Hg6O7Si2 in C2/m, no. 12 | r2SCAN meta-GGA | volume: 17 Å³ per atom; vs experiment: volume 16.74 Å³/atom (diffraction)